First-principles data

HSE06 run on M-type LuTaO₄ (space group C2/c, #15), +0.5% equibiaxial strain in (001) finished: volume = 12.0 Å³/atom; vs measured: unstrained LuTaO4 (P2/c): volume = 11.92 Å³/atom (diffraction)
r2SCAN run on Y₇Pt₃ (space group P6₃mc, #186) finished: volume = 27.0 Å³/atom
PBEsol run on MgCuAgSnTe4 (space group P2), 2 + 2 superlattice finished: volume = 30.9 Å³/atom
r2SCAN+rVV10 run on BaGa₂As (space group Cm, #8) finished: volume = 25.1 Å³/atom
r2SCAN run on Ga₂Si₂O₇ (space group C2/m, #12) finished: volume = 10.4 Å³/atom
r2SCAN+rVV10 run on RbLiSrCl₄ (space group P2₁/m, #11) finished: volume = 27.1 Å³/atom
r2SCAN+U run on W2O2(PO4)(P2O7) (space group P-1) finished: volume = 14.5 Å³/atom
r2SCAN+rVV10 run on Cs₂TlAcBr₆ (space group P2₁/c, #14) finished: volume = 42.1 Å³/atom
PET-OMat-S (machine-learned potential) run on PuRh₃ (space group Pm3̄m, #221) finished: volume = 16.4 Å³/atom; vs measured: volume = 16.11 Å³/atom (diffraction)
r2SCAN run on ZrNbMo (space group I4mm, #107) finished: volume = 18.6 Å³/atom
HSE06 run on Lu₃Ru₂Ni (space group P4/mmm, #123) finished: volume = 18.3 Å³/atom
LAK run on hexagonal PtPb finished: volume = 24.6 Å³/atom; vs measured: volume = 21.49 Å³/atom (diffraction)
r2SCAN+rVV10 run on Rb₃ZnCl₆ (space group Cmc2₁, #36) finished: volume = 33.5 Å³/atom
r2SCAN run on V₂₈O₄₃ (space group P2, #3) finished: volume = 10.3 Å³/atom
r2SCAN run on Sc3InHfN5 (space group R3m) finished: volume = 11.7 Å³/atom
r2SCAN+rVV10 run on La₄Bi₂O (space group I4/mmm, #139) finished: volume = 29.7 Å³/atom
r2SCAN+U run on Mn₂TiV₃(PO₄)₆ (space group P1, #1) finished: volume = 12.3 Å³/atom
r2SCAN+U run on Bi₂MgCoO₆ (space group P2₁/c, #14) finished: volume = 11.3 Å³/atom
MACE-MPA-0 (machine-learned potential) run on TiVFeCo (space group F-43m), +1.6% biaxial strain in the (001) plane finished: volume = 12.6 Å³/atom
PBEsol run on LaCr₂Th₂N₆ (space group I4/mmm, #139) finished: volume = 12.8 Å³/atom
HSE12+SOC run on YMoC₂ (space group P6₃/mmc, #194) finished: volume = 12.2 Å³/atom
r2SCAN run on Zr₄MnN₂ (space group Cmcm, #63) finished: volume = 15.5 Å³/atom
r2SCAN+rVV10 run on CoAlGe2Te6 (space group R3) finished: volume = 27.6 Å³/atom
r2SCAN run on LiTlMgF6 (space group P42nm) finished: volume = 12.2 Å³/atom